1. Cu2Zn0.125Mg0.875SiS4 (Pmn21), random alloy: r2SCAN volume 18.5 Å³/atom
2. hexagonal Sn₃Zr₅O (P6₃/mcm): PBEsol volume 19.2 Å³/atom
3. trigonal Al₂Hf₄CN (P3̄m1): MS-PBEl volume 16.0 Å³/atom
4. orthorhombic PdOsZrHfSb₂ (Pmm2): r2SCAN volume 21.2 Å³/atom
5. rhombohedral Zr₃NpN₆ (R3̄): r2SCAN volume 13.4 Å³/atom
6. hexagonal PtCaS₃ (P6₃/mmc): MACE-MPA-0 (machine-learned potential) (remark: doubtful: it relaxed to a cell whose proportions differ from the given one's by over 8%) volume 21.5 Å³/atom
7. Sc3N (C2/m): r2SCAN volume 18.6 Å³/atom
8. B2 CoFe (Pm-3m), +0.8% uniaxial strain along [001]: EAM (force field) volume 11.4 Å³/atom; vs observed: unstrained CoFe (Pm-3m): volume 11.66 Å³/atom (diffraction)
9. Mn4Ni4GeSi3 (Pm): r2SCAN volume 12.2 Å³/atom
10. cubic Pd₆ZrLi (Fm3̄m): r2SCAN volume 15.3 Å³/atom
11. orthorhombic UO₃ (Pnma): r2SCAN volume 18.1 Å³/atom; vs observed: UO3 (Pm-3m): volume 18.06 Å³/atom (diffraction)
12. K2SnBr6 (P21/c): r2SCAN volume 33.7 Å³/atom